| Compound | Space group | System | Method | Remark | Heat of formation [eV per atom] | experimental value |
|---|---|---|---|---|---|---|
| SrLiBi | No. 187 | - | hybrid DFT (HSE06) | - | -0.87 | - |
| Y6MgCu2 | No. 71 | - | DFT (r2SCAN) | - | -0.11 | - |
| BeZn3STe3 | No. 160 | - | PET-OMat-S (machine-learned potential) | - | -0.50 | - |
| α-YAl3 | - | - | revTPSS | - | -0.45 | formation enthalpy -0.481 eV per atom (at 298 K, by high-temperature Calvet calorimetry) |
| NiGaS2 | No. 115 | - | DFT (r2SCAN) | - | -0.62 | - |
| La2Pd2GeAs | P-6m2 | - | LAK | doubtful: it includes the strain energy of another functional's geometry | -1.12 | - |
| CuSn4 | No. 123 | - | DFT (r2SCAN) | - | 0.13 | - |
| Mn3Ni0.75Cu0.25N | No. 221 | random solid solution | DFT (r2SCAN) | - | -0.36 | - |
| La2Mg4NiCu | No. 38 | - | DFT (r2SCAN) | - | -0.19 | - |
| Na2V3O5(PO4)2 | No. 56 | - | r²SCAN+U | - | -2.47 | - |
| Fr3Cl2F | P-3m1 | - | r²SCAN+rVV10 | - | -2.40 | - |
| MgCoCr4O8 | No. 216 | - | r²SCAN+U | - | -2.38 | - |
| Pt2TeSSe2 | No. 12 | - | PET-OMAD-S (machine-learned potential) | doubtful: it includes the strain energy of another functional's geometry | -0.37 | - |
| CaPaMo2O8 | No. 82 | - | r²SCAN+U | - | -2.79 | - |
| Ca2AuNi2 | Immm | - | hybrid DFT (HSE06) | doubtful: it includes the strain energy of another functional's geometry | -0.29 | - |
| Co16Si15Bi | No. 225 | - | DFT (r2SCAN) | - | -0.17 | - |
| Mn3CoPtNi5 | No. 6 | - | DFT (PBEsol) | - | 0.01 | - |
| CsRbPdH4 | No. 119 | - | DFT (PBEsol) | - | -0.31 | - |
| Ra4Cu2Sc2O9 | Fmmm | - | DFT (r2SCAN) | - | -2.61 | - |
| GeHf2Te3 | No. 164 | - | DFT (PBEsol) | - | -0.28 | - |
| Mg2Cr2O7 | No. 12 | - | hybrid DFT (HSE06) | doubtful: it includes the strain energy of another functional's geometry | -2.03 | - |
| Nb2VZn | No. 123 | - | DFT (PBEsol) | - | 0.00 | - |
| Ba2NbO4 | No. 139 | - | DFT (PBEsol) | - | -2.86 | - |
| BaHfSb2 | No. 166 | - | SCAN | doubtful: it includes the strain energy of another functional's geometry | -0.80 | - |